crystal & symmetry & system & theory & computed band gap [eV] & lab value \\
\hline
monoclinic Gd2MoO6 & - & - & hybrid DFT (HSE06) & 3.40 & band gap 3.28 eV (powder, absorption edge from reflection spectrum) \\
Hf2SSe3 & Pmn21 & sheet, 2 layers & HSE06+D3 & 1.26 & bulk Hf2SSe3 (alloy, P-3m1): band gap 1.35 eV (300 K, optical absorption edge) \\
BaZrAs2 & P63/mmc & -1% biaxial strain in the (10-10) plane & hybrid DFT (HSE06) & 0.00 & - \\
Pt5Ni & P4/mmm & spins ferromagnetic & HISS & 0.00 & - \\
TaCu2Al5 & I4/mmm, No. 139 & - & AM05 & 0.00 & - \\
CsCuBr2I & I4/mmm & - & GAM & 0.29 & - \\
La3Au3Bi4 & I-43d, No. 220 & - & r²SCAN+rVV10 & 0.59 & - \\
NaMg2VF8 & Cmmm & - & hybrid DFT (HSE06) & 3.60 & - \\
Ba3Si2B6O16 & P-1 & - & GW (G0W0@r²SCAN) & 8.68 & - \\
Sr2NiPt3Ge4 & P-4m2, No. 115 & - & hybrid DFT (HSE06) & 0.00 & - \\
RbCu2TaSe4 & Ama2, No. 40 & - & r²SCAN+rVV10 & 1.91 & - \\
CaLa2HfO6 & R3, No. 146 & - & DFT (r2SCAN) & 5.09 & - \\